With MACE-MPA-0 (machine-learned potential), we obtain for Mg7S5SeTe (R3m) a lowest zone-centre optic mode frequency (negative when imaginary) of 47.47 cm⁻¹.
Calculations on La$_{7}$Ag$_{2}$Te$_{2}$ (Imm2, No. 44) with r2SCAN yield a density of states at the Fermi energy including spin-orbit interaction of 0.74 per eV per atom.
With HSE06, we obtain for a neutral scandium antisite on the zinc site (site 2 of 3) in Sc$_{3}$Pd$_{2}$Zn$_{7}$ (C2/m, No. 12) (36-atom supercell) an electronic DOS in a window of about ±0.4 eV centered on the Fermi energy of 0.523 states/eV per atom.
Calculations on a substitutional zirconium impurity at the thulium site in thulium oxide iodide (P4/nmm, No. 129) with r2SCAN+rVV10 with HSE06 band edges yield a ZPL for capture of a valence-band hole (initial charge state 0) of 2.94 eV, a Franck-Condon shift d$_{FC}$ for capture of a hole by a center of charge 0 of 0.65 eV, a mean phonon energy ħω for hole capture at q = 0 of 59 meV and a PL peak position for radiative hole capture by the 0 charge state of 2.29 eV.
With r2SCAN+rVV10 with HSE06 band edges, we obtain for an oxygen antisite on the antimony site in anti-Ruddlesden-Popper Ca$_{4}$Sb$_{2}$O a ZPL for capture of a valence-band hole (initial charge state 0) of 1.31 eV and a Franck-Condon shift d$_{FC}$ for capture of a hole by a center of charge 0 of 0.95 eV.
Calculations on LiMgGa$_{10}$O$_{16}$ (C222$_{1}$, No. 20) (wavelength: 633, thickness: 10) with r2SCAN yield a ΔR between polarizations at 633 nm of 0 points, a mean absorption cross section per unit volume of a small sphere in water at wavelengths from 400 to 700 nm of 1.0 μm² per μm³, a mean absorption cross section per unit volume of a small sphere in water at wavelengths from 700 to 1350 nm of 24.7 μm² per μm³ and an avg. imaginary dielectric constant from band-to-band transitions (800–2500 nm) of 0.2.
Calculations on SnTe$_{5}$ (P2/m, No. 10) with r2SCAN+rVV10 yield an elastic shear modulus of 13 GPa and an elastic modulus (E) of 34 GPa.
Calculations on a substitutional iron impurity at the indium site in orthorhombic perovskite praseodymium indate (under the most favorable growth conditions for the defect) with r2SCAN with HSE06 band edges yield a formation energy in the +2 charge state with the Fermi level at the valence band maximum of -2.00 eV, a formation energy in the 0 charge state with the Fermi level at the valence band maximum of 0.49 eV and a formation energy in the -1 charge state with the Fermi level at the valence band maximum of 3.90 eV.
Calculations on Cu10Zn4FeGe5S20 (C2) with r2SCAN yield an E_above_hull of 4 meV/atom, a cohesive energy of 3.74 eV/atom and a crystallographic density D$_{x}$ of 4.39 g/cm3.
Calculations on nickel diselenide (Pnma, No. 62) (double counting: fixed, bands: r2scan, kelvin: 600) with r2SCAN+DMFT at 600 K with a fixed double counting yield a DMFT magnetic-ion character of the band-edge states (lesser of the two edge values, 0 if there is no gap or a broad band defines it) of 0.00 %.
Experiment gives C6H6N4O2 (P-1) a = 5.025, b = 7.098, c = 10.12 Å (single crystal, 153 K, single-crystal diffraction, on the paper's own axes). Calculations on C$_{6}$H$_{6}$N$_{4}$O$_{2}$ (P$\bar{1}$, No. 2) (ε$_{biax}$ = -2% in the (100) plane) with r2SCAN+D3(BJ) yield a length of lattice vector a of 5.073 Å, a cell length b of 6.885 Å, a cell length c of 9.722 Å, a crystallographic density D$_{x}$ of 1.748 g/cm3, a mean distance to the closest neighbouring atom of 1.151 Å and a shortest bond length from N to its first coordination sphere of 1.013 Å.
Calculations on lithium hexafluorophosphate (Fm$\bar{3}$m, No. 225) with HSE06+BSE yield a binding energy of the lowest zero-momentum exciton of 3.424 eV, an energy of the first bright exciton of 8.313 eV and a BSE refractive index at 589 nm of 1.388.
With r2SCAN, we obtain for a (210) slab of tetragonal tungsten bronze Sr$_{3}$Nb$_{5}$O$_{15}$ a surface energy γ of 1.00 J/m^2.
Calculations on YSnF$_{7}$ (P2$_{1}$/c, No. 14) (for T = 600 K) with r2SCAN yield a frequency at 50% cumulative lattice thermal conductivity of 43 cm⁻¹ and a frequency at 90% cumulative lattice thermal conductivity of 197 cm⁻¹.
Calculations on Ba$_{2}$CaSrNb$_{2}$O$_{9}$ (P$\bar{3}$m1, No. 164) with HSE06 (remark: doubtful) yield a m$_{h}$* (harmonic average over directions) of 1.819 m_0.
With r2SCAN, we obtain for Cu2AuZn8 (Imm2) a density of states at the Fermi energy including spin-orbit interaction of 0.22 per eV per atom.
Calculations on a Schottky pair in KF (rock-salt) with RPA+ on r2SCAN's orbitals yield a formation energy in the dilute limit (unbound, fully charged defects) of 2.61 eV.
With r2SCAN, we obtain for Sc$_{3}$ZrC$_{3}$O (Pm$\bar{3}$m, No. 221) a heat of formation of -1.44 eV/atom.
Calculations on KCaCuF$_{6}$ (Imma, No. 74) with HSE06 yield a calculated direct band gap of 3.48 eV.
Calculations on Ca$_{2}$CuAg (P2$_{1}$/m, No. 11) with r2SCAN yield a λ$_{dip}$ (reflectance) of 690 nm and a R at the reflectance dip of 65 %.
Calculations on BaNiPaS$_{3}$ (Cmcm, No. 63) with r2SCAN yield a hole mass along the a-axis of 1.2 m_0, a hole effective mass along b of 3.0 m_0 and a hole effective mass along c of 3.1 m_0.
Calculations on LaPrH2Cl4 (P-6m2) with r2SCAN+rVV10 shifted to the HSE06 gap yield a refractive index at 589 nm (E ⊥ c) of 2.03 and a n$_{c}$(589 nm) of 1.87.
With r2SCAN+rVV10, we obtain for Sr$_{8}$As$_{5}$Br (I$\bar{4}$, No. 82) an EFG V$_{zz}$ (Br) of 0.88 ×10²¹ V/m², a η$_{Q}$(Br) of 0.00, a magnitude of the Br quadrupole coupling constant of 6.59 MHz and a highest ν$_{NQR}$(Br) of 3.30 MHz.
With TM, we obtain for ScPtAu (I4mm, No. 107) an electronic DOS in a window of about ±0.2 eV centered on the Fermi energy of 0.503 states/eV per atom and a mean magnitude of the group velocity on the Fermi surface of 4.827 10⁵ m/s.
Calculations on La4NiZn3 (P4/mmm) with r2SCAN yield an elastic shear modulus of 13.6 GPa, an elastic modulus (E) of 37.6 GPa, a Poisson coefficient of 0.38, a crystallographic density D$_{x}$ of 6.64 g/cm3, a K of 52.8 GPa and a universal anisotropy factor A$_{U}$ of 2.2.
With HSE06, we obtain for MgAl$_{2}$GeN$_{4}$ (I$\bar{4}$2m, No. 121) a calculated direct band gap of 4.71 eV and a calculated band gap including spin-orbit coupling of 4.70 eV.
Calculations on GaAl$_{4}$As$_{3}$Sb$_{2}$ (R3m, No. 160) with PET-OMat-S (machine-learned potential) yield a K$_{0}$ of 57 GPa.
With r2SCAN, we obtain for a (001) slab of Zn$_{2}$Te$_{3}$O$_{8}$ (C2/c, No. 15) (O-terminated, with Te beneath) a tensile surface stress τ averaged over in-plane directions of -0.1 N/m.
With vdW-DF-C09, we obtain for K2NaLiSSe (Pmm2) (-0.5% biaxial strain in the (100) plane) a mean atomic volume of 24.7 Å³/atom.
Calculations on PaTcPO (P4/nmm, No. 129) with HSE06 yield a highest Pa on-site moment magnitude within atom-centered spheres of 0.50 Bohr magnetons.
Calculations on SrPdSn (P2$_{1}$/c, No. 14) with r2SCAN yield an electron occupation of the 4d subshell per palladium atom of 9.5, an occupied Pd 4d band center relative to the Fermi level of -3.19 eV, an electron occupation of the 5s subshell per tin atom of 1.6, an occupied Sn 5s band center relative to the Fermi level of -7.48 eV, an electron occupation of the 5p subshell per tin atom of 3.3 and an occupied Sn 5p band center relative to the Fermi level of -2.34 eV.
Calculations on Cu3(TeO3)Cl3 (P-1) with r2SCAN yield a stiffness matrix element C$_{24}$ of 0.7 GPa, a stiffness matrix element C$_{25}$ of 1.5 GPa, a stiffness matrix element C$_{26}$ of 17.7 GPa, a stiffness matrix element C$_{34}$ of 6.9 GPa, a stiffness matrix element C$_{35}$ of 0.1 GPa and a stiffness matrix element C$_{36}$ of 4.8 GPa.